Calculated properties

According to r2SCAN+U, orthorhombic VZnO3 in Cmcm, orthorhombic has a mean atomic volume of 14 Å³/atom.
At the HSE06 level, T1-Mo5Si3 shows an E_form of -0.4 eV per atom. When it is measured, the formation enthalpy is -314 kJ/mol (at 298 K, by combustion calorimetry).
At the r2SCAN+rVV10 with HSE06 band edges level, a C_Bi center in orthorhombic Bi2MgBa2 in Cmc21, orthorhombic (Wyckoff site 4a, (x, y, z) = (0, 0.17, 0.73), atomic chemical potentials minimizing the defect formation energy) shows a formation energy (EF = Eg/2) of 2.98 eV.
According to r2SCAN+SOC, orthorhombic Ga4AuAgLa2 in Amm2, orthorhombic has a mean atomic volume of 21 Å³/atom.
At the r2SCAN+rVV10 with HSE06 band edges level, a NbSe2(0001) contact to monoclinic ZrO2(110) (remark: this method failed a lab check: a barrier's change between two metals on one substrate) shows a Schottky barrier to the conduction band of 3.93 eV and a Schottky barrier to the valence band of 1.27 eV.
According to MACE-MPA-0+D3(BJ) (machine-learned potential), monoclinic InSe in Cm, monoclinic has a mean atomic volume of 30 Å³/atom.
According to r2SCAN+rVV10, LaBiSb in Cmcm has a real relative permittivity (n² − k²) at 633 nm of 5.3 and an imaginary dielectric function ε2(633 nm) of 18.
At the r2SCAN level, tetragonal Cu2LiSbS4 in I-42m, tetragonal shows an electron density-of-states effective mass of 0.18 m_0, an effective density of states at the conduction band edge at 300 K of 1.9e+18 cm^-3, a ΔE to next CB of 1.60 eV, an effective mass (holes) of 0.84 m_0, a density of states effective mass of holes of 1.9 m_0 and an effective density of states for holes at T = 300 K of 6.4e+19 cm^-3.
According to r2SCAN, tetragonal CoMgP in P4/nmm, tetragonal has a net spin moment of 0.0 μ_B/atom.
At the r2SCAN+D3(BJ) level, trigonal GaNaSSe in P3m1, trigonal shows a mean atomic volume of 24 Å³/atom.
At the r2SCAN level, NaCa2C6S2 in P3m1 shows an E_form of -0.9 eV per atom.
At the HSE06 level, Bi substituting for Sn (next to 1 Ge and 3 Sn) in Sn5Ge7 in P3 (1 in 15) shows an energy of substitution of 0.7 eV.